DFT results

When RbCuC<sub>2</sub> (#131) is calculated with r2SCAN, the elastic constant C33 is 17.92 GPa, the elastic constant C44 is 3.14 GPa and the Poisson's ratio (Hill average) is 0.303.
When Nb<sub>7</sub>Au (#123) is calculated with PBEsol, the elastic constant C33 is 281.2 GPa, the elastic constant C44 is 50.03 GPa, the Poisson's ratio (Hill average) is 0.384, the longitudinal speed of sound in a polycrystal is 5.017 km/s, the transverse speed of sound in a polycrystal is 2.180 km/s and the elastic Debye temperature is 282.7 K.
We ran PBEsol on MgYNO (#123) and found that its elastic constant C33 is 353.4 GPa, its elastic constant C44 is 119.5 GPa, its Poisson's ratio (Hill average) is 0.206, its longitudinal speed of sound in a polycrystal is 8.086 km/s, its transverse speed of sound in a polycrystal is 4.921 km/s and its elastic Debye temperature is 696.8 K.
We ran rev-vdW-DF2 on Ba<sub>2</sub>SBr<sub>2</sub> (#166) (in the unit cell of Pb<sub>2</sub>SBr<sub>2</sub>) and found that its elastic constant C33 is 66.21 GPa, its elastic constant C44 is 26.08 GPa and its Poisson's ratio (Hill average) is 0.375.
When Na3Li(SO4)2·6H2O (R3c) is calculated with B3LYP, the elastic constant C33 is 53.1 GPa, the elastic constant C44 is 13.4 GPa and the elastic constant C66 is 15.4 GPa.
In experiments on PbMoO4 (I41/a), the C33 is 91.7 GPa (experiment of Coquin 1971), the C44 is 26.7 GPa (single crystal) and the C66 is 33.7 GPa (experiment of Coquin 1971). When scheelite-type PbMoO<sub>4</sub> is calculated with r2SCAN+D3 (remark: D3 may have made this false), the elastic constant C33 is 100 GPa, the elastic constant C44 is 28.0 GPa and the elastic constant C66 is 42.2 GPa.
We ran PBEsol on Y3Cu2In3 (P-62m) and found that its elastic constant C33 is 87.21 GPa, its elastic constant C44 is 56.80 GPa, its Poisson's ratio (Hill average) is 0.292, its longitudinal speed of sound in a polycrystal is 4.193 km/s, its transverse speed of sound in a polycrystal is 2.272 km/s and its elastic Debye temperature is 268.8 K.
We ran OFR2 on chalcopyrite-type ZnGeP<sub>2</sub> and found that its elastic constant C33 is 130 GPa, its elastic constant C44 is 67.8 GPa and its elastic constant C66 is 67.2 GPa.
We ran LAK on wolframite-type MgWO<sub>4</sub> and found that its elastic constant C33 is 303 GPa, its elastic constant C44 is 73.7 GPa and its elastic constant C66 is 38.1 GPa.
We ran SG4 on MgAl<sub>2</sub>GeN<sub>4</sub> (#121) and found that its elastic constant C33 is 234.2 GPa, its elastic constant C44 is 154.9 GPa, its Poisson's ratio (Hill average) is 0.274, its longitudinal speed of sound in a polycrystal is 8.965 km/s, its transverse speed of sound in a polycrystal is 5.005 km/s and its elastic Debye temperature is 745.6 K.
When NbMo2Al (P4/mmm) is calculated with HSE06, the elastic constant C33 is 248.1 GPa, the elastic constant C44 is 131.4 GPa, the highest zone-centre vibration of the computed cell is 346.7 cm⁻¹, the Poisson's ratio (Hill average) is 0.348, the longitudinal speed of sound in a polycrystal is 6.118 km/s and the transverse speed of sound in a polycrystal is 2.952 km/s.
We ran HSE06 on Ca<sub>2</sub>CuNiGe<sub>2</sub> (#115) and found that its elastic constant C33 is 93.18 GPa, its elastic constant C44 is 34.80 GPa, its Poisson's ratio (Hill average) is 0.241, its longitudinal speed of sound in a polycrystal is 4.804 km/s, its transverse speed of sound in a polycrystal is 2.804 km/s and its elastic Debye temperature is 342.4 K.